First-principles data

crystal & space group & case & measured & theory & result \\
\hline
monoclinic TaW₃ & P2/m & - & - & r²SCAN & hull distance 19 meV per atom; cohesive energy of the solid 8.04 eV/atom; electronic density of states at the Fermi level N(E_F) 0.32 per eV per atom; bare electronic specific heat coefficient γ 3.00 mJ/(mol K²); mass density 18.64 g/cc; formation energy with SOC -0.078 eV/atom \\
tetragonal LaAl₄ & I4/mmm & - & - & r²SCAN & constant-volume heat capacity at 50 K 30.0 J/(mol K); constant-volume heat capacity at 100 K 66.0 J/(mol K); constant-volume heat capacity at 200 K 101.5 J/(mol K); constant-volume heat capacity at 298 K 113.0 J/(mol K); constant-volume heat capacity at 600 K 121.5 J/(mol K); constant-volume heat capacity at 1000 K 123.5 J/(mol K) \\
monoclinic Sc₄Ti₂Sn₃C₃ & C2/c & - & - & r²SCAN & hull distance 29 meV per atom; cohesive energy of the solid 5.64 eV/atom; electronic density of states at the Fermi level N(E_F) 0.33 per eV per atom; bare electronic specific heat coefficient γ 9.2 mJ/(mol K²); mass density 5.45 g/cc; formation energy with SOC -0.797 eV/atom \\
PrZn2Al2 & I4/mmm & - & - & r²SCAN & S_vib(50 K) 14.0 J/(mol K); S_vib(100 K) 51.0 J/(mol K); S_vib(200 K) 115.0 J/(mol K); S_vib(298 K) 160.0 J/(mol K); S_vib(600 K) 244.0 J/(mol K); S_vib(1000 K) 307.0 J/(mol K) \\
hexagonal BaTiAs₂ & P6₃/mmc & - & - & PBEsol+DMFT & Sommerfeld coefficient 2.288 mJ/(mol K²) \\
CoNi2Sn4 & C2/m & - & - & r²SCAN & hull distance 47 meV per atom; cohesive energy of the solid 3.94 eV/atom; electronic density of states at the Fermi level N(E_F) 0.50 per eV per atom; bare electronic specific heat coefficient γ 8.19 mJ/(mol K²); mass density 8.76 g/cc; formation energy with SOC -0.071 eV/atom \\
Bi5Al3Cl12 & R-3c & - & - & r2SCAN+rVV10 & S_vib(50 K) 194 J/(mol K); S_vib(100 K) 392 J/(mol K); S_vib(200 K) 658 J/(mol K); S_vib(298 K) 834 J/(mol K); S_vib(600 K) 1166 J/(mol K); S_vib(1000 K) 1418 J/(mol K) \\
cubic TiIrCoCu & F-43m & - & - & PBEsol+DMFT & Sommerfeld coefficient 13.780 mJ/(mol K²) \\
tetragonal ordered Hf₀.₈Ti₀.₂N & I4/m & (110) surface, d_slab = 19.9 Å & - & PBEsol+DMFT & Sommerfeld coefficient 2.410 mJ/(mol K²) \\
orthorhombic Ca₂Ga₅Sn & Cmcm & - & - & r²SCAN & hull distance 59 meV per atom; cohesive energy of the solid 3.13 eV/atom; electronic density of states at the Fermi level N(E_F) 0.31 per eV per atom; bare electronic specific heat coefficient γ 5.76 mJ/(mol K²); mass density 5.15 g/cc; formation energy with SOC -0.429 eV/atom \\
V2Al3 & C2/m & - & - & r²SCAN & cohesive energy of the solid 4.30 eV/atom; electronic density of states at the Fermi level N(E_F) 0.32 per eV per atom; bare electronic specific heat coefficient γ 3.80 mJ/(mol K²); mass density 4.24 g/cc \\
orthorhombic TiMoSi & Pnma & (001) surface, d_slab = 12.0 Å & - & PBEsol+DMFT & Sommerfeld coefficient 6.321 mJ/(mol K²) \\
monoclinic Sr₂InGe & P2₁/m & - & - & r²SCAN & hull distance 15 meV per atom; cohesive energy of the solid 3.11 eV/atom; electronic density of states at the Fermi level N(E_F) 0.50 per eV per atom; bare electronic specific heat coefficient γ 4.68 mJ/(mol K²); mass density 4.62 g/cc \\
tetragonal YBiPuO₂ & I4mm & - & - & r²SCAN & hull distance 2 meV per atom; cohesive energy of the solid 5.83 eV/atom; electronic density of states at the Fermi level N(E_F) 0.53 per eV per atom; bare electronic specific heat coefficient γ 6.20 mJ/(mol K²); mass density 9.31 g/cc; formation energy with SOC -2.769 eV/atom \\
Y4Zr2Sn3N3 & C2/c & - & - & r²SCAN & hull distance 124 meV per atom; cohesive energy of the solid 5.62 eV/atom; electronic density of states at the Fermi level N(E_F) 0.30 per eV per atom; bare electronic specific heat coefficient γ 8.5 mJ/(mol K²); mass density 6.63 g/cc; formation energy with SOC -1.286 eV/atom \\
orthorhombic CsPdCl₃ & Ibam & - & - & r2SCAN+rVV10 & constant-volume heat capacity at 50 K 56.5 J/(mol K); constant-volume heat capacity at 100 K 86.0 J/(mol K); constant-volume heat capacity at 200 K 110.0 J/(mol K); constant-volume heat capacity at 298 K 117.5 J/(mol K); constant-volume heat capacity at 600 K 123.0 J/(mol K); constant-volume heat capacity at 1000 K 124.0 J/(mol K) \\
Fe2CuGe2 & Pmma & - & Sommerfeld coefficient = 25.2 mJ/(mol K²) (at a low temperature, from the heat capacity, on a polycrystal) & r²SCAN & hull distance 52 meV per atom; cohesive energy of the solid 4.19 eV/atom; electronic density of states at the Fermi level N(E_F) 0.28 per eV per atom; bare electronic specific heat coefficient γ 3.25 mJ/(mol K²); mass density 7.88 g/cc \\
tetragonal Cu₄AuZn₅ & P4/mmm & - & - & r²SCAN & hull distance 9 meV per atom; cohesive energy of the solid 2.76 eV/atom; electronic density of states at the Fermi level N(E_F) 0.24 per eV per atom; bare electronic specific heat coefficient γ 5.6 mJ/(mol K²); mass density 9.88 g/cc; formation energy with SOC -0.128 eV/atom \\
rock-salt CsCl & Fm-3m & - & CsCl (Pm-3m): heat capacity = 52.5 J/(mol K) (298.15 K) & r2SCAN+rVV10 & constant-volume heat capacity at 50 K 31.8 J/(mol K); constant-volume heat capacity at 100 K 43.6 J/(mol K); constant-volume heat capacity at 200 K 48.2 J/(mol K); constant-volume heat capacity at 298 K 49.2 J/(mol K); constant-volume heat capacity at 600 K 49.6 J/(mol K); constant-volume heat capacity at 1000 K 49.8 J/(mol K) \\
trigonal Au₂GaTa₂Se₄ & P3m1 & - & - & r2SCAN+rVV10 & hull distance 99 meV per atom; cohesive energy of the solid 4.81 eV/atom; electronic density of states at the Fermi level N(E_F) 0.42 per eV per atom; bare electronic specific heat coefficient γ 9.00 mJ/(mol K²); mass density 10.11 g/cc; formation energy with SOC -0.567 eV/atom \\
Cr2VTe6 & C2/m & - & - & r2SCAN+rVV10 & hull distance 50 meV per atom; cohesive energy of the solid 3.44 eV/atom; electronic density of states at the Fermi level N(E_F) 0.37 per eV per atom; bare electronic specific heat coefficient γ 7.92 mJ/(mol K²); mass density 6.53 g/cc; formation energy with SOC -0.388 eV/atom \\
Ba2Ag5Ga4 & Fmmm & - & - & r²SCAN & hull distance 72 meV per atom; cohesive energy of the solid 2.96 eV/atom; electronic density of states at the Fermi level N(E_F) 0.53 per eV per atom; bare electronic specific heat coefficient γ 13.8 mJ/(mol K²); mass density 7.11 g/cc \\
AgRhTe4 & P2/m & - & - & r2SCAN+rVV10 & hull distance 29 meV per atom; cohesive energy of the solid 3.41 eV/atom; electronic density of states at the Fermi level N(E_F) 0.33 per eV per atom; bare electronic specific heat coefficient γ 4.74 mJ/(mol K²); mass density 7.62 g/cc; formation energy with SOC -0.240 eV/atom \\
orthorhombic Ca₂AgGa₅ & Cmcm & - & - & r²SCAN & hull distance 51 meV per atom; cohesive energy of the solid 3.08 eV/atom; electronic density of states at the Fermi level N(E_F) 0.35 per eV per atom; bare electronic specific heat coefficient γ 6.56 mJ/(mol K²); mass density 5.43 g/cc \\